DFT results

formula	symmetry	case	theory	remark	result	measured
RbInTe2	I4/mcm	-	r2SCAN+rVV10	-	mass per unit volume 5.27 g/cm³; formation energy with respect to competing phases -85 meV atom⁻¹; cohesive energy of the solid 3.02 eV atom⁻¹	-
W2Co3Pt4	C2/m	(100) surface, 12.1 Å film	HSEsol	-	calculated band gap Eg 0.00 eV	-
epsilon-bismuth oxide	#56	for T = 300 K	r2SCAN	-	phononic part of the thermal conductivity for heat flow along the crystallographic a axis 0.99 W/m·K; κ_lat (b axis) 2.7 W/m·K; κ_lat (c axis) 1.5 W/m·K	-
Cd2Ge2As3P	C2	Ge vacancy	HSE06	further charges may be stable	(2+/0) thermodynamic transition level above the valence band edge 0.04 eV; (2+/0) thermodynamic transition level below the conduction band edge 0.78 eV	-
HfZrV6Ge4	Amm2	+2.4% biaxial strain in the (001) plane	HISS	doubtful: the average over energy may be far from the value at the Fermi level itself, and can even change the other way	electronic density of states near the Fermi level (within about 0.4 eV) 0.285 states/eV per atom	-
PtRhF6	#5	-	r2SCAN	-	average atomic basin volume of platinum from Bader analysis 14.3 Å³; average atomic basin volume of rhodium from Bader analysis 11.8 Å³; average atomic basin volume of fluorine from Bader analysis 11.9 Å³	-
Nb2Se9	#2	P replacing Se, 2i position, fractional coordinates 0.08, 0.84, 0.17	HSE06	-	(0/−) thermodynamic transition level above the valence band edge 0.90 eV; (0/−) thermodynamic transition level below the conduction band edge 0.58 eV	-
ScZr14Ta	#38	-	r2SCAN	-	absolute value of the nuclear quadrupole coupling constant of tantalum 479 MHz; highest ν_NQR(Ta) 98.2 MHz	-
MgCd2HgTe4	#111	under 4 GPa	HSE06	without LO-TO splitting	highest-frequency Γ mode without LO–TO splitting 282 cm^-1	-
La6Os2PtBr3	#12	-	r2SCAN+rVV10	-	DOS at EF 0.38 per eV per atom	-
Pm-3m PrMg(100) on Pnma Ca2SiO4(100)	-	-	r2SCAN+rVV10	this method failed a lab check: work of separation	work of separation W_sep 1.07 J/m^2	-
ScCo3C	#221	(100) face, ScCo termination above Co2C	r2SCAN	-	E_vac − EF 4.39 eV	-
Sr2AgZn4Al3	#115	-	r2SCAN	-	average atomic basin volume of strontium from Bader analysis 19.5 Å³; average atomic basin volume of silver from Bader analysis 23.6 Å³; average atomic basin volume of zinc from Bader analysis 23.4 Å³; average atomic basin volume of aluminum from Bader analysis 18.0 Å³	-
Sc4Rh5Cu	#123	-	r2SCAN	-	stiffness coefficient c11 245 GPa; stiffness coefficient c12 119 GPa; stiffness coefficient c13 107 GPa; stiffness coefficient c33 263 GPa; stiffness coefficient c44 61.7 GPa; stiffness coefficient c66 71.6 GPa	-
tetragonal strontium hafnate	#140	O vacancy, 4a site at (0, 0, 0.25)	r2SCAN with HSE06 band edges	further charges may be stable; The perfect crystal gains by a distortion that a defect or a carrier set off in another calculation, so it is probably unstable at 0 K, and these numbers are for the undistorted form	ZPL position for hole capture by a center of charge +1 3.47 eV; reorganisation energy λ for hole capture by a centre of charge +1 1.06 eV; avg. phonon energy (h⁺ capture at q = +1) 49 meV; Huang–Rhys factor (lower bound) for hole capture in the +1 charge state 21.7; classical activation barrier to radiationless hole capture at a centre of charge +1 1.37 eV; PL peak position for radiative hole capture by the +1 charge state 2.41 eV	-
SrLa2SnO6	#146	-	r2SCAN	-	per-atom electron population of the occupied La(5d) states 1.2; La 5d-band center vs. VBM (occupied states) -1.82 eV; per-atom electron population of the occupied La(4f) states 0.2; La 4f-band center vs. VBM (occupied states) -1.04 eV; per-atom electron population of the occupied Sn(5s) states 0.7; Sn 5s-band center vs. VBM (occupied states) -5.44 eV	-
A-site-ordered spinel LiFeCr4O8	-	-	r2SCAN+SOC	-	μ_orb of Cr (spins ∥ [1 −1 −1]) -0.024 μ_B; μ_orb of Cr (spins ∥ [110]) -0.025 μ_B	-
CuZnSb2	P-3m1	-	r2SCAN	-	formation energy 0.07 eV atom⁻¹	-
Ti2Fe2IrPdAl2	P-4m2	-	r2SCAN	-	total magnetic moment per atom 0.00 μ_B/atom	-
BeAs2	#14	-	HSE06	-	calculated band gap Eg 1.41 eV	-
Fm-3m MgO(100)/I-42d AgAlS2(101) stack	-	-	r2SCAN+rVV10	-	work of separation W_sep 0.92 J/m^2; closest atomic contact across the interface 1.83 Å; interface dipole -2.96 eV	-
BaLa8Ir5	C2/m	-	r2SCAN	-	worst-axis ρ0λ 46.2 ×10⁻¹⁶ Ω m²; current spin polarisation P -8 %	-
PtTe2 (platinum ditelluride)	#62	-	MACE-MPA-0 (machine-learned potential)	doubtful: it includes the strain energy of another functional's geometry	formation energy -0.38 eV atom⁻¹	PtTe2 (P-3m1): formation enthalpy = -0.28 eV/atom (powder, 298.15 K, calorimetry)
Ba2Bi2O5	P4/mmm	-	r2SCAN+SOC	The undoped crystal's own electrons and holes change the coefficient by 10 μV/K or more up to 10²⁰ per cm³ at 300 K, up to 10²⁰ at 600 K and up to 10²⁰ at 900 K, and the second set's often at heavier doping and lower temperature too. Those values, of which some even have their sign reversed, hang on the overlap, and on giving electrons and holes the same relaxation time. r2SCAN can close a real gap. HSE06 gives these bands no gap	relaxation-time-normalized electrical conductivity of the undoped crystal at 300 K 40 ×10¹⁸ per Ω m s; relaxation-time-normalized electrical conductivity of the undoped crystal at 600 K 41 ×10¹⁸ per Ω m s; relaxation-time-normalized electrical conductivity of the undoped crystal at 900 K 43 ×10¹⁸ per Ω m s	-
Ni3InN	Cmcm	(130) surface, no spin	r2SCAN	-	surface energy per unit area 0.77 J/m^2	-
Zr0.897Ti0.103S2	#164	random solid solution	HSE06	-	calculated band gap Eg 1.54 eV	-
zinc-blende ZnSe	-	N-N pair (N_Se–N_Se)	r2SCAN	-	metastable (−/2−) thermodynamic transition level above the valence band edge 0.37 eV	-
KGaBr4	R3c	-	r2SCAN+rVV10	-	absolute value of the nuclear quadrupole coupling constant of gallium 5.08 MHz; highest ν_NQR(Ga) 2.88 MHz	-
GaAlN2	#26	-	r2SCAN	-	hull distance 3 meV atom⁻¹; cohesive energy of the solid 5.14 eV atom⁻¹; mass per unit volume 4.76 g/cm³	-
V3Ta5	P4/mmm	-	r2SCAN	-	mass per unit volume 13.43 g/cm³; mean distance to the closest neighbouring atom 2.731 Å; unit-cell edge length a 3.187 Å; c 12.88 Å; avg. NN distance at the Ta site (8 neighbors) 2.791 Å	-
HgGe2S2	#166	-	PBEsol	-	shear modulus (VRH average) 13.02 GPa; Young's modulus (Voigt–Reuss–Hill average) 33.46 GPa; C11 90.00 GPa; C12 29.42 GPa; C13 8.45 GPa; C33 21.97 GPa	-
Ag2Au4Ga3Al3O12	#7	-	r2SCAN	no self-trapped carrier was found	stabilization energy due to electron self-trapping 0.00 eV	-